DFT results

CrNiTl2F6 in I4/mmm by r2SCAN+U -> formation energy -2.29 eV atom⁻¹
ZrS3 in Cmcm, As atom occupying a S lattice site, Wyckoff site 8g, x = 0.2, y = 0.91, z = 0.25, growth conditions minimizing the defect's E_form by r2SCAN+rVV10 with HSE06 band edges -> formation energy in the +3 charge state with the Fermi level at the valence band maximum -0.02 eV, formation energy in the +2 charge state with the Fermi level at the valence band maximum 0.17 eV, formation energy in the +1 charge state with the Fermi level at the valence band maximum 0.52 eV, formation energy in the 0 charge state with the Fermi level at the valence band maximum 1.31 eV, formation energy in the -1 charge state with the Fermi level at the valence band maximum 2.52 eV
Sn5MgCa in Cmmm by r²SCAN -> 400–700 nm absorption cross section per volume of a sphere in water in the small-particle limit 9.1 μm²/μm³, 700–1350 nm absorption cross section per volume of a sphere in water in the small-particle limit 2.7 μm²/μm³
HfRbF5 in Cmce, self-localized hole by r²SCAN -> trapping energy E_trap 2.23 eV, level position above the VBM 5.47 eV, distortion energy E_dist 3.24 eV
Bi2Ba6SbP in P2_1/c by r2SCAN+rVV10 -> magnitude of the Sb quadrupole coupling constant 103 MHz, highest NQR transition frequency for Sb 30.1 MHz, P-site Vzz 1.55 ×10²¹ V/m², ηQ(P) 0.48
ZnAgCa6 in I4/mmm by r²SCAN -> 400–700 nm absorption cross section per volume of a sphere in water in the small-particle limit 63 μm²/μm³, 700–1350 nm absorption cross section per volume of a sphere in water in the small-particle limit 4.8 μm²/μm³
MgZnAl in P-62m by PBEsol -> lowest optical phonon frequency at Γ (imaginary shown as negative) 114.5 1/cm, phonon contribution to the basal-plane electrical resistivity at 300 K 8.682 uOhm cm, phonon-induced electrical resistivity in the c direction at 300 K 7.174 uOhm cm, λep 0.362, conduction-electron mean free path at 300 K 13.97 nm
Heusler Co2TiGe by PBEsol+DMFT -> max. long-lived d moment (PM state) 0.491 Bohr magnetons, instantaneous d-shell moment (maximum over sites) 1.435 Bohr magnetons, mass enhancement factor 1.887
BiMgY2 in P4/mmm by r2SCAN+rVV10 -> Bi-site Vzz 37.8 ×10²¹ V/m², ηQ(Bi) 0.01, magnitude of the Bi quadrupole coupling constant 385 MHz, highest NQR transition frequency for Bi 64.2 MHz
RhLuH6 in R-3m by HSE06 -> computed E_gap 1.67 eV
AgNa5P2 in P6_3/mmc by r2SCAN shifted to the HSE06 gap -> refractive index in the long-wavelength limit 2.57, clamped-ion dielectric permittivity ε(∞) 6.61, n(589 nm) 3.28, long-wavelength birefringence 0.551, birefringence Δn at 589 nm 1.312, optical absorption edge at 1 μm⁻¹ (direct transitions only) 1.75 eV
chalcopyrite CuAlS2 in I-42d by r2SCAN+rVV10 -> volume 18.1 A^3/atom [experiment: volume = 18.57 Å³/atom (diffraction)]
Y2Ge2O7 in C2/m by r²SCAN -> C44 62.0 GPa, C55 67.2 GPa, C66 47.8 GPa, C15 -12.1 GPa, C25 37.0 GPa, C35 13.7 GPa
VCo2Pt2 in Cmcm by r²SCAN -> density of states at the Fermi level with spin-orbit coupling 0.64 per eV per atom, cohesive energy with SOC 5.14 eV atom⁻¹
ZnAg2SiTe4 in I-4, hole transport by HSE06 with spin–orbit coupling -> (S²σ/τ)_max at T = 300 K 5.8 ×10¹⁰ W/(m K² s), (S²σ/τ)_max at T = 600 K 20 ×10¹⁰ W/(m K² s), (S²σ/τ)_max at T = 900 K 35 ×10¹⁰ W/(m K² s)
Ca2AgAl6 in C2/m by r²SCAN -> shear modulus 37.5 GPa, E-modulus 94.4 GPa, lateral contraction ratio ν 0.26, density ρ 3.19 g/cc, bulk modulus (K) 64.7 GPa, A^U 0.29
PuAg2CaCl8 in P2/m by r2SCAN+rVV10 -> magnitude of the spin contribution to the plutonium magnetic moment in the presence of SOC 3.78 Bohr magnetons
CoBiO3 in Pnma by r2SCAN+U -> density ρ 8.90 g/cc, decomposition energy ΔEd (compound minus competing phases) 102 meV/atom
V2ThCdO8 in I-4m2 by r²SCAN -> occupation n_4d per Cd atom 10, occupied Cd 4d band center relative to the valence band maximum -5.90 eV, occupation n_6d per Th atom 1.3, occupied Th 6d band center relative to the valence band maximum -2.76 eV, occupation n_5f per Th atom 0.6, occupied Th 5f band center relative to the valence band maximum -1.73 eV
InCuCoHf in F-43m by r²SCAN -> perceptual lightness L* 72, colour parameter a* 4, CIELAB b* (+ yellow, − blue) -1, C* value in CIELAB color space 5
MgK2SiTe4 in I-42m by r2SCAN with spin–orbit coupling -> electronic band gap at the r2SCAN+SOC level 1.46 eV
Ca5Ge2Si in I4/mcm by r²SCAN -> perceptual lightness L* 76, colour parameter a* -8, CIELAB b* (+ yellow, − blue) -3, C* value in CIELAB color space 8
GaIr2Y6 in Immm by r²SCAN -> density of states at the Fermi level 0.67 per eV per atom
ZnMg2Te3 in Cc, Mg vacancy, Wyckoff position 4a (0, 0.08, 0) by r2SCAN+rVV10 with HSE06 band edges -> full width at half maximum of the emission band at 300 K for electron capture at charge -1 0.32 eV
CeHPo in P-6m2 by r²SCAN -> average partial charge on cerium by Bader partitioning 1.65 e, average partial charge on hydrogen by Bader partitioning -0.63 e, average partial charge on polonium by Bader partitioning -1.02 e
ScTbGe in I4/mmm by r²SCAN -> high-frequency edge of the phonon DOS 272 1/cm, DOS-weighted average phonon frequency ωav 139 1/cm, Debye temperature from the mean lattice vibrational frequency 266 K, maximum phonon gap width Δω_max 0 1/cm, zero-point energy correction 25.8 meV/atom, cV(298 K) 0.260 J/g·K
Ba2Sc2O5 in Pbam, at 300 K by r²SCAN -> κL,a 4.8 W/(m K), b-axis lattice thermal conductivity 3.8 W/(m K), κL,c 4.0 W/(m K)
Am2Mn2O7 in Fd-3m by r2SCAN+U -> average Bader volume of Mn 7.5 Å³, average Bader volume of Am 15.9 Å³, average Bader volume of O 11.9 Å³
MnNi2Na2O6 in C2/m by r2SCAN+U -> distance to the convex hull 1 meV/atom, density ρ 4.46 g/cc
CaNi9Si3 in C2/m by r²SCAN -> nearest-neighbour bond length d(Ni–Si) 2.31 Å, nearest-neighbour bond length d(Ca–Ni) 2.81 Å
RbMnThS4 in P-1 by r2SCAN+rVV10 -> distance to the convex hull 90 meV/atom, cohesive energy per atom 4.88 eV atom⁻¹, density ρ 4.58 g/cc, ΔHf (incl. SOC) -1.603 eV atom⁻¹
AlZn2Ag3 in P4/mmm by r²SCAN -> imaginary dielectric function ε2 (interband only) at 0.5 eV 39, imaginary dielectric function ε2 (interband only) at 0.75 eV 15, imaginary dielectric function ε2 (interband only) at 1 eV 9.0, imaginary dielectric function ε2 (interband only) at 1.25 eV 5.2, imaginary dielectric function ε2 (interband only) at 1.5 eV 8.9, imaginary dielectric function ε2 (interband only) at 2 eV 20